At the PBE0 level, silver strontium tin chloride (Ag₂SrSnCl₆) in R3 shows a calculated lowest direct band-gap energy E_dir of 5.253 eV, a G_Hill of 6.12 GPa, a Hill-averaged Young's modulus of 16.92 GPa, an elastic stiffness c11 of 34.70 GPa, an elastic stiffness c12 of 22.85 GPa and an elastic stiffness c13 of 19.36 GPa.
At the DFT-HSE06 level, the (010) surface of HgZn2O3 in Fdd2 (10.2 Å film) shows a calculated lowest direct band-gap energy E_dir of 1.780 eV.
Measurements on Ba3GeO (Pnma) find an optical gap of 0.58 eV (at an unstated temperature, by diffuse reflectance, on a polycrystal). According to evGW0@PBEsol, inverse perovskite Ba₃GeO in Pnma has a calculated lowest direct band-gap energy E_dir of 0.444 eV.
At the DFT-r2SCAN level, mazorite (Ba₃P₂O₈) shows a calculated lowest direct band-gap energy E_dir of 5.962 eV.
According to HSE06+D3, C₁₆H₄Br₄N₄ in P-1 has a calculated lowest direct band-gap energy E_dir of 2.324 eV.
As measured, unstrained SrSe (phase not stated) has a smallest direct gap of 4.47 eV (2 K, at X). According to DFT-HSE06, SrSe (strontium monoselenide) in P6₃/mmc (at the lattice parameters of SrTe) has a calculated lowest direct band-gap energy E_dir of 2.845 eV.
At the DFT-r2SCAN level, Al₂NP in P3m1 ((0001)-plane biaxial strain: +1%, cell clamped out of plane) shows a calculated lowest direct band-gap energy E_dir of 0.304 eV.
At the HSE06+D3(BJ) level, ordered Hf₀.₅Ti₀.₅S₀.₅SeTe₀.₅ in Pm (strained +6.75% in shear between [001] and [010]) (remark: doubtful: the cells may differ in a second way, such as a distortion that only some of them made, so their differences needn't come from the stated change) shows a calculated lowest direct band-gap energy E_dir of 0.858 eV.
According to DFT-HSE06, Ba₂SrPbPt₂O₆ in Cm ((010) biaxial strain, ε = -0.8%) (remark: doubtful) has a calculated lowest direct band-gap energy E_dir of 2.481 eV.
At the rev-vdW-DF2 level, indium bismuth oxide (InBiO₃) in R-3 shows a calculated lowest direct band-gap energy E_dir of 1.628 eV.
At the mBEEF level, ordered GaP₀.₈Sb₀.₂ in Imm2 ((100) biaxial strain, ε = +0.5%) shows a calculated lowest direct band-gap energy E_dir of 0.951 eV.
According to MS2, cesium rubidium platinum hydride (CsRbPtH₂) in R3m has a calculated lowest direct band-gap energy E_dir of 2.415 eV.
According to HSEsol, KNaCu2TeSe in P-3m1 (+5.4% shear strain between [11-20] and [1-100]) has a calculated lowest direct band-gap energy E_dir of 0.531 eV.
At the PBE0-1/3 level, KScSeTe in R3m shows a calculated lowest direct band-gap energy E_dir of 3.683 eV.
At the LC-ωPBE level, Au2CdGeS3Se in Cm shows a calculated lowest direct band-gap energy E_dir of 6.012 eV.
At the DD-r2SCANH level, Ta2Se5 in Pmmn (-3% biaxial strain in the (001) plane, other dimensions held) shows a calculated lowest direct band-gap energy E_dir of 1.344 eV.
According to vdW-DF2, MnSiO₃ (manganese(II) metasilicate) in R-3 has a calculated lowest direct band-gap energy E_dir of 2.104 eV.
At the r2SCAN+D3(BJ) level, ordered In₀.₂₅Al₀.₇₅As₀.₂₅Sb₀.₇₅ in Cm (external pressure of 3 GPa) shows a calculated lowest direct band-gap energy E_dir of 0.908 eV.
Measurements on PbSnO3 (Fd-3m) find a band gap of 2.8 eV (powder, UV-vis diffuse reflectance). According to HSE12s, PbSnO3 in R3m has a calculated lowest direct band-gap energy E_dir of 4.649 eV.
At the OFR2 level, lead cadmium tin telluride (Pb₂CdSnTe₄) in R3m shows a calculated lowest direct band-gap energy E_dir of 0.697 eV.
According to BEEF-vdW, lutetium gallium telluride (LuGaTe₃) in Cmc2₁ (at the lattice parameters of ScGaTe₃) has a calculated lowest direct band-gap energy E_dir of 0.404 eV.
According to DFT-HSE06, ordered LiBeP₀.₅As₀.₅ in P-6m2 has a calculated lowest direct band-gap energy E_dir of 2.427 eV.
According to evGW@r2SCAN, ordered Mg₀.₅Zn₀.₅Co₂S₄ in F-43m has a calculated lowest direct band-gap energy E_dir of 1.863 eV.
At the DFT-HSE06 level, Zn₂AsBr in I-42d shows a calculated lowest direct band-gap energy E_dir of 2.263 eV.